1. CuAu2GeTe4 in I-4: r2SCAN+rVV10 position of the reflectivity dip 600 nm, reflectivity at the dip 24 %
2. ordered InP0.4As0.6 in I-4m2: PBE0 calculated minimum direct band gap 1.120 eV; vs measured: InP0.4As0.6 (alloy, F-43m): band gap = 0.79 eV (film, 77 K, photoluminescence)
3. palladium phosphide Pd4P in Pm: r2SCAN Pd 4d partial density of states at the Fermi level per eV per Pd atom 0.26, P 3p partial density of states at the Fermi level per eV per P atom 0.32
4. AlTa3C2 MAX phase, +0.5% uniaxial deformation along [0001]: r2SCAN+SOC electronic DOS in a window of about ±0.4 eV centered on the Fermi energy 0.168 states/eV per atom, strain energy per atom 0.340 meV/atom, σ (uniaxial, tension positive) 1.715 GPa
5. V-Cu-Zn-Al compound VCu4ZnAl2 in P4/mmm: r2SCAN (ρλ)_max (worst transport axis) 45.3 ×10⁻¹⁶ Ω m²
6. BaSr2 in Cmcm: r2SCAN Drude plasma energy ħΩ_p 1.26 eV, rms Fermi velocity ⟨v_F²⟩^(1/2) 2.65 ×10⁵ m/s, product of electrical resistivity ρ and carrier mean free path λ 95.5 ×10⁻¹⁶ Ω m², lowest plasma frequency ω_p 0.92 eV, maximum plasma energy ħω_p 1.67 eV, resistivity–mean free path product along the best axis 58.9 ×10⁻¹⁶ Ω m²
7. wolframite-type TaScO4, Ta antisite on the Sc site: DD-RSH-CAM zero-phonon energy for hole capture at a centre of charge +1 5.12 eV, Franck–Condon shift for hole capture at charge +1 1.02 eV, average phonon energy ⟨ħω⟩ for hole trapping at a defect of charge +1 92 meV, lower limit of the Huang-Rhys parameter for hole capture at q = +1 11.1, classical energy barrier for hole capture by multiphonon emission at charge +1 4.14 eV, emission peak energy for radiative hole capture in charge state +1 4.11 eV
8. Ag3Sn6As in P2/m: r2SCAN calculated VBM–CBM gap 0.0 eV
9. RbCs2As in Fm-3m: TASK calculated minimum direct band gap 2.673 eV
10. Mg4P6N12S in I-43m, p-type conduction: r2SCAN + spin-orbit coupling (remark: The holes are so heavy that they may hop rather than move in bands, which the calculation assumes) Seebeck coefficient S at T = 600 K and doping concentration 1e+18 cm⁻³ 855 μV/K, Seebeck coefficient S at T = 600 K and doping concentration 1e+19 cm⁻³ 656 μV/K, Seebeck coefficient S at T = 600 K and doping concentration 1e+20 cm⁻³ 458 μV/K, Seebeck coefficient S at T = 600 K and doping concentration 1e+21 cm⁻³ 258 μV/K
11. AlIn4P4As in Imm2: r2SCANh calculated VBM–CBM gap 1.7 eV
12. TiNb3S8 in P-3m1, -3% biaxial strain in the (0001) plane, other dimensions held: HSE06+D3(BJ) electronic DOS in a window of about ±0.4 eV centered on the Fermi energy 0.291 states/eV per atom
13. SnHf4S3Se7 in P3m1, +0.8% uniaxial deformation along [1-100]: BEEF-vdW calculated minimum direct band gap 1.072 eV
14. Mn-Fe-Al compound Mn2FeAl in Imm2, (001)-oriented surface, MnAl termination above MnFe and, on the other side, MnFe termination above MnAl: r2SCAN mean specific surface energy 1.96 J/m², mean direction-averaged surface stress (tensile positive) 0.5 N/m
15. indium molybdenum oxide In2MoO6 in P42/mnm, mobile electrons: r2SCAN + spin-orbit coupling Seebeck coefficient S at T = 900 K and doping concentration 1e+18 cm⁻³ -615 μV/K, Seebeck coefficient S at T = 900 K and doping concentration 1e+19 cm⁻³ -419 μV/K, Seebeck coefficient S at T = 900 K and doping concentration 1e+20 cm⁻³ -230 μV/K, Seebeck coefficient S at T = 900 K and doping concentration 1e+21 cm⁻³ -90 μV/K
16. CuMgGe2O6 in C2/c: r2SCAN+U AFM ordering temperature (T_N) 5.9 K, T_MFA 12 K, Curie–Weiss temperature -6.7 K, total magnon bandwidth W_mag 6.9 meV, largest spin-wave velocity 3.6 km/s, slowest spin-wave velocity v_sw 1.0 km/s
17. Ag4SiO4 in P42/n, Cl on O's site, in equilibrium with the phases into which the crystal would decompose: r2SCAN with HSE06 band edges (remark: further charges may be stable) defect formation energy at the valence band maximum (q = +1) 1.84 eV, defect formation energy at the valence band maximum (q = 0) 3.55 eV
18. K3Ho2YSe6 in C2/m: r2SCAN+rVV10 (remark: 4f levels left out) calculated VBM–CBM gap 2.3 eV
19. GaN (10-10) with a Ni2In3 overlayer: r2SCAN specific interface energy γ_i 1.73 J/m²
20. Y3PSe2 in P-3m1: r2SCAN stiffness matrix element C11 151 GPa, stiffness matrix element C12 42.7 GPa, stiffness matrix element C13 60.6 GPa, stiffness matrix element C33 126 GPa, stiffness matrix element C44 69.0 GPa, stiffness matrix element C14 24.9 GPa
21. MgCO3 (10-14) covered by NbGa3 (101): r2SCAN+rVV10 shortest interatomic distance across the interface 2.15 Å, interfacial dipole shift 0.390 eV
22. CaMnTiP3O12 in Cc: r2SCAN+U shifted to the HSE06 gap calculated optical absorption onset relative to E_g 0.10 eV, absorption threshold for vertical transitions at α = 10 μm⁻¹ 3.28 eV, direct absorption coefficient at 589 nm 0.00 per μm, theoretical maximum power conversion efficiency of a 0.5 μm thick solar cell from direct absorption 7.3 %
23. yttrium palladium phosphide Y3Pd4P4 in Immm: r2SCAN (remark: metallic, and in good metals electrons carry most of the heat) ratio of bulk to shear moduli (K/G) 3.12, compressional wave velocity 4.55 km/s, transverse sound velocity 2.16 km/s, Debye velocity 2.43 km/s, Debye temperature T_D 279 K, κ_min 0.74 W/m·K
24. CBr2Te4 in Pna21: HSE06 calculated VBM–CBM gap 1.4 eV